First-principles data

- PtGaCrO6 (P42nm): r2SCAN rms vibrational amplitude of platinum along a single axis at T = 298 K 0.045 Å, rms vibrational amplitude of gallium along a single axis at T = 298 K 0.060 Å, rms vibrational amplitude of chromium along a single axis at T = 298 K 0.054 Å, rms vibrational amplitude of oxygen along a single axis at T = 298 K 0.067 Å
- Hf2AuB2 (Cmmm): r2SCAN volumetric mass density 13.92 g/cm^3, average nearest-neighbor distance ⟨d_NN⟩ 2.238 Å, unit-cell parameter a 3.135 Å, b-axis length 12.85 Å, length of lattice vector c 3.409 Å, mean bond length between the Hf site and its 6 nearest neighbours 2.489 Å
- Ba₂Si (dibarium silicide) (Fm3̄m): r2SCAN elastic constant C11 50.6 GPa, elastic constant C12 8.5 GPa, elastic constant C44 8.3 GPa
- CPbSi₆ (P4̄2m): r2SCAN DOS near E_F (about ±0.2 eV) 0.137 states/eV per atom
- Fe₄Ni₃O₂₄P₆ (P1̄): r2SCAN+U B/G 1.96, longitudinal speed of sound 7.10 km/s, transverse speed of sound 3.91 km/s, average acoustic velocity 4.36 km/s, T_Debye 585 K, lower limit of lattice thermal conductivity 1.7 W m⁻¹ K⁻¹
- Pd(111)/Sr-terminated SrHfO₃(010) (orthorhombic perovskite type) interface: r2SCAN+rVV10 (remark: this method failed a lab check: a work of adhesion's change between two substrates) work of separation W_sep 1.16 J/m2, adhesion energy W_ad (capped at twice the metal's surface energy) 1.16 J/m2, Young contact angle θ_Y 113 deg
- Br₉Cr₂Cs₃Na (P3̄m1): r2SCAN+U+rVV10 distance to the convex hull 28 meV per atom, volumetric mass density 4.47 g/cm^3
- CsCl-type RuV, at 12 GPa: BLYP volume per atom 13.5 Å^3/atom; vs experiment: RuV (Pm-3m) at ambient pressure: volume = 13.37 Å³/atom (diffraction)